We ran r²SCAN on Sn₂InFe₃ (P6/mmm, hexagonal) and found that its volume per atom is 18 A^3/atom.
We ran r2SCAN+U+rVV10 on VNaRb₂Cl₆ (Fm-3m, cubic) and found that its volume per atom is 26 A^3/atom.
We ran r²SCAN on a configurationally random alloy of MoCoB (I4/mcm, tetragonal) and found that its volume per atom is 10 A^3/atom.
When Pd4CdAg2 (Immm) is calculated with PBEsol, the volume per atom is 16 A^3/atom.
When Pd₅BaSi₂ (Immm, orthorhombic) is calculated with r²SCAN, the volume per atom is 18 A^3/atom.
We ran r²SCAN on RuLiBr₄ (I-4, tetragonal) and found that its volume per atom is 32 A^3/atom.
When scheelite-type scandium orthovanadate (-1.5% biaxial strain in the (001) plane) is calculated with r2SCANh, the volume per atom is 10 A^3/atom. In experiments on unstrained ScVO4 (I41/amd), the volume is 11.72 Å³/atom (diffraction).
We ran r²SCAN on BaB2S4 (P21/c) and found that its volume per atom is 20 A^3/atom. Experimentally, BaB2S4 (Cc) has a volume of 20.99 Å³/atom (diffraction).
We ran r²SCAN on Nb₃TaAsP₃ (Cm, monoclinic) and found that its volume per atom is 16 A^3/atom.
We ran OFR2 on Ir₅Ta₃ (Amm2, orthorhombic) (at 6 GPa) and found that its volume per atom is 15 A^3/atom.
When ordered FeTe₁.₅Se₀.₅ (Pm, monoclinic) is calculated with r2SCAN+rVV10, the volume per atom is 20 A^3/atom.
We ran r²SCAN on AlMnHf (Amm2, orthorhombic) and found that its volume per atom is 17 A^3/atom.
When Ag₃Na₈ (R-3m, rhombohedral) is calculated with r2SCAN+rVV10, the volume per atom is 25 A^3/atom.
We ran r²SCAN on OsTl₃Na₂O₆ (C2/m, monoclinic) and found that its volume per atom is 15 A^3/atom.
When Co₆NiGe (P-6m2, hexagonal) is calculated with PET-OMat-S (machine-learned potential), the volume per atom is 11 A^3/atom.
We ran LDA on L12 Pd₃Fe (+4.5% biaxial strain in the (110) plane) and found that its volume per atom is 14 A^3/atom.
When AlSbF₆ (C2/m, monoclinic) is calculated with SevenNet-0 (machine-learned potential), the volume per atom is 16 A^3/atom.
When BaLaCuSe3 (Pnma) is calculated with r2SCAN+rVV10, the volume per atom is 28 A^3/atom.
When ordered Rb₁.₅Na₁.₅As (R-3m, rhombohedral) is calculated with SevenNet-l3i5 (machine-learned potential), the volume per atom is 39 A^3/atom.
We ran mBEEF on Ga2Al2P3Sb (R3m) and found that its volume per atom is 22 A^3/atom.
We ran r²SCAN on PbRaGe (Pnma, orthorhombic) and found that its volume per atom is 37 A^3/atom.
When Pd₇Fe (Fm-3m, cubic) (+0.75% biaxial strain in the (110) plane) is calculated with r²SCAN, the volume per atom is 15 A^3/atom.
We ran r²SCAN on Sc2BiSb (P3m1) (2 + 2 superlattice) and found that its volume per atom is 27 A^3/atom.
We ran PET-OMat-S (machine-learned potential) on TiK₂Br₄Cl₂ (I4/mmm, tetragonal) and found that its volume per atom is 32 A^3/atom.
When Al₂Cu₅Ni (P4/mmm, tetragonal) is calculated with r²SCAN, the volume per atom is 12 A^3/atom.
We ran r²SCAN on Mn₆CO₂ (P-31m, trigonal) (at 10 GPa) (remark: doubtful) and found that its volume per atom is 11 A^3/atom.
When Pb₃La₄ (I-43d, cubic) is calculated with r²SCAN, the volume per atom is 35 A^3/atom. In the lab, it shows a volume of 33.81 Å³/atom (diffraction).
We ran r²SCAN on Li₂O (lithia) (P-31m, trigonal) and found that its volume per atom is 9 A^3/atom. In the lab, Li2O (Fm-3m) shows a volume of 8.23 Å³/atom (diffraction).
We ran r²SCAN on Pd₂BaP₂ (P4/mmm, tetragonal) and found that its volume per atom is 21 A^3/atom.
We ran PBEsol on Hg₂CdMgTe₄ (P3m1, trigonal) and found that its volume per atom is 34 A^3/atom.
When Re₂W₂MnCo₃Cs₈N₁₄ (P1, triclinic) is calculated with r²SCAN, the volume per atom is 21 A^3/atom.
When SnPb₂CaTe₄ (P2/m, monoclinic) (+1.2% uniaxial strain along [001]) is calculated with WC, the volume per atom is 33 A^3/atom.